Computed values

chlorofluoromethane (CH$_{2}$ClF) [P2$_{1}$] by rev-vdW-DF2 → volume per atom 13.4 A^3/atom; vs expt.: volume 13.39 Å³/atom (30 K, diffraction)
TlGeBrF$_{6}$ [P1] by r²SCAN → energy above the convex hull 49 meV atom⁻¹, cohesive energy of the solid 3.50 eV/atom, density 5.65 g/cm³, spin-orbit-corrected formation energy per atom -2.088 eV/atom
AuO [C2/m] by HSE06 → theoretical band gap E$_{g}$ 0.73 eV
terbium titanate (Tb$_{2}$Ti$_{2}$O$_{7}$) [Fd$\bar{3}$m], p-type transport by HSE06 → thermopower at 300 K for a doping level of 1e+18 cm⁻³ 705 μV/K, thermopower at 300 K for a doping level of 1e+19 cm⁻³ 507 μV/K, thermopower at 300 K for a doping level of 1e+20 cm⁻³ 311 μV/K, thermopower at 300 K for a doping level of 1e+21 cm⁻³ 132 μV/K